Computed values

In the lab, TiAu (Pm-3m) at ambient pressure shows a volume of 17.23 Å³/atom (diffraction). PBEsol predicts that B2 TiAu (Pm-3m) (at 7.5 GPa) has a volume per atom of 16.0 Å³ per atom.